Computed values

r²SCAN+D3(BJ) predicts that hexagonal Sb₂Te (uniaxial strain ε = +1.6% along [11̄00]) has a lattice parameter along the a axis of 4.354 angstrom, a unit-cell edge length c of 17.64 angstrom, a mass density of 6.454 g/cm³, an avg. NN distance rNN of 2.980 angstrom, a minimum first-shell distance around Te of 3.002 angstrom and a longest Te bond length in the first coordination shell of 3.171 angstrom. Experiment gives unstrained Sb2Te (P-3m1) a = 4.272, c = 17.633 Å.

r²SCAN with HSE06 band edges gives P on the In site (PIn) in ordered In₀.₅Al₀.₅P (space group No. 115) a number of unpaired electrons in the +2 charge state of 0.00, a number of unpaired electrons in the +1 charge state of 1, a number of unpaired electrons in the 0 charge state of 0.00, a number of unpaired electrons in the -1 charge state of 1 and a number of unpaired electrons in the -2 charge state of 0.00.

r²SCAN+D3(BJ) predicts that Li2GaScO4 (space group P2/m) has a volume per atom of 9.3 A^3/atom.

r2SCAN meta-GGA predicts that Sr2Cu4SnGe3 (space group P-4m2) has an ε″ (interband, 3 eV) of 11 and an ε″ (interband, 5 eV) of 7.3.

r2SCAN meta-GGA predicts that the neutral Ru vacancy (VRu) in Ru₂YSi₂ (space group No. 139) (ruthenium-rich environment) has an unrelaxed formation energy E_f of 2.74 eV and a Δμ_tot of 0.0 μB.

r²SCAN+rVV10 predicts that MgAgAs-type HoAuSn(100)/tetragonal CdZnTe₂(100) [zincblende (110)] has a work of interfacial separation of 0.86 J m-2, a minimum interfacial distance of 2.77 angstrom and an interface dipole potential of -0.86 eV.

r2SCAN meta-GGA gives Sc4VRu5 (space group P4/mmm) a density of electronic states g(E) within roughly 0.4 eV on either side of the Fermi level of 0.619 states/eV per atom.

r2SCAN meta-GGA predicts that Sn₄Pt₂SrBa (space group No. 38) has an unscreened Drude plasma frequency ħω_p of 4.23 eV, a minimum unscreened ħω_p over polarizations of 3.53 eV, a lowest volume plasmon energy Ep of 12.09 eV, a solar absorptance of an opaque sample of 49 %, a daylight transmittance of a 10 nm film of 33 % and an energy width ΔE of the hyperbolic window of 0.00 eV.

HSE06 hybrid DFT gives the Ga vacancy paired with a Sn dopant on an In site (VGa–SnIn) in IGZO (space group No. 10) (ordered arrangement of the alloy atoms) (remark: shallow levels aren't counted) a minimum stable defect charge q of -2 e.

r²SCAN+rVV10 predicts that Rb2YbMgBi2 (space group P-4m2) has a volume per atom of 38.1 A^3/atom.

r²SCAN+U predicts that CuHgSe₂O₆ (space group No. 14) has a Vzz at the Cu nucleus of -14.4 ×10²¹ V/m², a Cu-site field-gradient asymmetry parameter of 0.26, a modulus of the copper nuclear quadrupole coupling e²Qq/h of 76.9 MHz and a Cu NQR frequency ν_NQR (highest line) of 38.9 MHz.

r²SCAN shifted to the HSE06 gap gives double perovskite IrLa₂NaO₆ a n(589 nm) at 20° from the a axis of 2.14, a refractive index at 589 nm at 54° to the c axis of 2.62 and an index of refraction for b-polarized light (589 nm) of 2.88.

r2SCAN meta-GGA predicts that Sn₇Nb₁₀ (space group No. 162) has a N(EF) with SOC of 0.67 per eV per atom.

r²SCAN+rVV10 shifted to the HSE06 gap predicts that Na2AgSbCl6 (space group R3) has an ordinary-ray index of refraction at a wavelength of 589 nm of 2.07 and a refractive index n in the crystallographic c direction at λ = 589 nm of 2.08.

HSE06+D3 gives a 2D sheet of BiSF (space group No. 156) (thickness 1 layer) a calculated VBM–CBM gap of 2.82 eV.

a fit to the RPA's screening (on r²SCAN's bands) predicts that calcite-type GaBO3 (space group R-3c) has an inverse range of the dielectric screening of 1.54 Å⁻¹.

r2SCAN meta-GGA predicts that the (11-20) surface of BiGaTeO6 (space group P312) (ending in half a plane of O over half a plane of O and O) has a mean in-plane tensile surface stress of -0.1 N/m.

r2SCAN meta-GGA gives gadolinium aluminate (space group No. 167) a one-dimensional r.m.s. amplitude of vibration of gadolinium atoms at 298 K of 0.069 angstrom, a one-dimensional r.m.s. amplitude of vibration of aluminum atoms at 298 K of 0.055 angstrom and a one-dimensional r.m.s. amplitude of vibration of oxygen atoms at 298 K of 0.078 angstrom.

r²SCAN+rVV10 predicts that ThCu₂Ba₂Se₅ (space group No. 12) has a ΔEf of -1.68 eV/atom.

HSE06 + SOC gives conduction-band electrons in Hf₂Ba₃O₅S₂ (space group No. 139) a thermoelectric power at 900 K and a carrier density of 1e+18 cm⁻³ of -680 μV/K, a thermoelectric power at 900 K and a carrier density of 1e+19 cm⁻³ of -482 μV/K, a thermoelectric power at 900 K and a carrier density of 1e+20 cm⁻³ of -287 μV/K and a thermoelectric power at 900 K and a carrier density of 1e+21 cm⁻³ of -125 μV/K.

r2SCAN meta-GGA predicts that Y2NbNi9 (space group P4/mmm) has an orbital-resolved DOS at EF for Y 4d (eV⁻¹ per Y atom) of 0.088, an orbital-resolved DOS at EF for Nb 4d (eV⁻¹ per Nb atom) of 0.19 and an orbital-resolved DOS at EF for Ni 3d (eV⁻¹ per Ni atom) of 0.20.

HSE06 hybrid DFT predicts that the Hg vacancy (VHg) in ordered Hg₀.₇₅Zn₀.₂₅S (space group No. 215) (remark: further charges may be stable) has a charge-state transition level (2+/4+) referenced to the VBM of 0.42 eV, a charge-state transition level (2+/4+) under the CBM of 0.62 eV, a charge-state transition level (2−/2+) referenced to the VBM of 0.65 eV and a charge-state transition level (2−/2+) under the CBM of 0.39 eV.

HSE06 hybrid DFT predicts that W₂Nd₃Li₃O₁₂ (space group No. 230) (remark: 4f levels left out) has a calculated minimum direct band gap of 4.81 eV, a calculated band gap with SOC of 4.74 eV and a calculated lowest direct energy gap with spin–orbit effects of 4.75 eV.

r²SCAN+rVV10 predicts that NaSb (space group No. 14) has a ∂Eg/∂p of 22.5 meV/GPa, a calculated slope of Eg versus the natural logarithm of volume of -0.53 eV, a calculated derivative of the smallest direct gap with respect to ln V of -1.20 eV and an incompressibility K of 23.6 GPa.

r2SCAN meta-GGA gives RhLa₃Ge₂ (space group No. 62) a Vzz at the Rh nucleus of 22.2 ×10²¹ V/m² and a Rh-site field-gradient asymmetry parameter of 0.21.

r2SCAN meta-GGA gives VPd5Zn (space group P4/mmm) an elastic stiffness constant C11 of 226 GPa, an elastic stiffness constant C12 of 113 GPa, an elastic stiffness constant C13 of 131 GPa, an elastic stiffness constant C33 of 171 GPa, an elastic stiffness constant C44 of 88.0 GPa and an elastic stiffness constant C66 of 90.0 GPa.

r2SCAN meta-GGA predicts that Cu₅HfSc₄ (space group No. 123) has a DOS at EF of 0.68 per eV per atom.

evGW0@r²SCAN predicts that alpha-CF4 (space group C2/c) (+1.5% biaxial strain in the (001) plane, other dimensions held) has a calculated minimum direct band gap of 15.20 eV.

r2SCAN meta-GGA predicts that Ba2AuGe (space group P21/m) has a Vzz at the Ge nucleus of -8.32 ×10²¹ V/m², a Ge-site field-gradient asymmetry parameter of 0.17, a modulus of the germanium nuclear quadrupole coupling e²Qq/h of 39.4 MHz and a Ge NQR frequency ν_NQR (highest line) of 6.55 MHz.

r2SCAN meta-GGA predicts that Ti6PtC4 (space group Cmcm) has a dNN(Ti–C) of 2.07 angstrom and a dNN(Ti–Pt) of 2.50 angstrom.

r²SCAN+rVV10 predicts that ZnPdBaSb₂ (space group No. 129) has a plasma frequency of 2.90 eV, an rms Fermi velocity ⟨v_F²⟩^(1/2) of 5.37 ×10⁵ m/s, a figure of merit ρ0λ of 35.3 ×10⁻¹⁶ Ω m², a lowest plasma frequency ωp of 1.98 eV, a largest intraband plasma frequency of 3.26 eV and a resistivity scaling figure of merit ρλ for the best axis of 29.8 ×10⁻¹⁶ Ω m².

r²SCAN + SOC gives ZnBaPF (space group No. 129) (remark: The undoped crystal's own electrons and holes change the coefficient by 10 μV/K or more up to 10¹⁸ per cm³ at 600 K and up to 10¹⁹ at 900 K, and the second set's often at heavier doping and lower temperature too. Those values hang on the gap, and on giving electrons and holes the same relaxation time. r2SCAN usually makes a gap too narrow. HSE06 gives these bands a gap of 1.19 eV) a thermopower of the undoped material at 600 K assuming DOS-proportional scattering of -591 μV/K and a thermopower of the undoped material at 900 K assuming DOS-proportional scattering of -410 μV/K.